Calculated properties

## monteponite (cadmium oxide), +1% biaxial strain parallel to (001)
r2SCAN results
V/N: 13.3 Å^3/atom
experiment: unstrained CdO (Fm-3m): volume 12.95 Å³/atom (diffraction)

## Sn₂TiS₄Se₂ (No. 12)
vdW-DF-C09 results
DOS within ~0.4 eV of E_F: 0.227 states/eV per atom

## CrPt₈ (No. 139)
r2SCAN results
DOS at the Fermi level: 1.48 per eV per atom

## chromium germanium carbide MAX phase
RPBE results
remark: in its own antiferromagnetic order
total magnetic moment per atom: 0.00 Bohr magnetons per atom